Calculated properties

Q: What does r2SCAN give for V6O11 (space group P-1)?
A: The cell volume per atom is 10.0 Å^3/atom.
Measurements on it find a volume of 10.00 Å³/atom (diffraction).

Q: What does r2SCAN give for BiW2O6 (space group C2/c)?
A: The cell volume per atom is 12.7 Å^3/atom.

Task: estimate the r2SCAN+rVV10 result for cesium plutonium bromide (Cs₂Pu₃Br₈) (space group C2/m).
Answer: cell volume per atom 39.0 Å^3/atom

Q: What does r2SCAN give for lithium aluminum sulfide (Li₃AlS₂) (space group P3m1)?
A: The cell volume per atom is 18.4 Å^3/atom.

Q: What does r2SCAN give for NbZrSrBaO₆ (space group F4̄3m)?
A: The cell volume per atom is 14.0 Å^3/atom.

Q: What does r2SCAN give for trisilver phosphate (space group P4̄3n)?
A: The cell volume per atom is 13.6 Å^3/atom.
Experiment gives it a volume of 13.68 Å³/atom (diffraction).

Q: What does PBEsol give for HfZrTi2Ge2 (space group P21/m) (2 + 2 superlattice)?
A: The cell volume per atom is 17.4 Å^3/atom.

Task: estimate the PBEsol result for VHf2TaSi4 (space group Pmmm).
Answer: cell volume per atom 15.5 Å^3/atom

Q: What does r2SCAN give for Ni5Pd3 (space group P4/mmm)?
A: The cell volume per atom is 12.3 Å^3/atom.

Task: estimate the PBEsol result for NbZrN2 (space group P-6m2).
Answer: cell volume per atom 11.0 Å^3/atom

Task: estimate the r2SCAN result for lanthanum rhodium arsenide (LaRhAs) (space group P6̄m2).
Answer: cell volume per atom 22.1 Å^3/atom
As measured, LaRhAs (I41md) has a volume of 21.84 Å³/atom (diffraction).

Q: What does LDA give for Au₄Cs₄Se₂TeS (space group Imm2) (remark: doubtful: it relaxed to a cell whose proportions differ from the given one's by over 8%)?
A: The cell volume per atom is 32.4 Å^3/atom.

Task: estimate the HSE06 result for zirconium oxide (Zr₃O) (space group R3̄c) (+2% biaxial strain in the (11-20) plane).
Answer: cell volume per atom 18.2 Å^3/atom
Experimentally, unstrained Zr3O (R-3c) has a volume of 17.83 Å³/atom (diffraction).

Q: What does r2SCAN give for MgZr2F10 (space group C2/c)?
A: The cell volume per atom is 13.2 Å^3/atom.

Task: estimate the r2SCAN+SOC result for rock-salt GaN (space group Fm-3m).
Answer: cell volume per atom 9.4 Å^3/atom
Experimentally, GaN (P63mc) has a volume of 11.52 Å³/atom (diffraction).

Q: What does HSE06 give for the Pd-Rh-Pt-Ag compound Pd₃Rh₄PtAg₄ (space group Cm)?
A: The cell volume per atom is 15.3 Å^3/atom.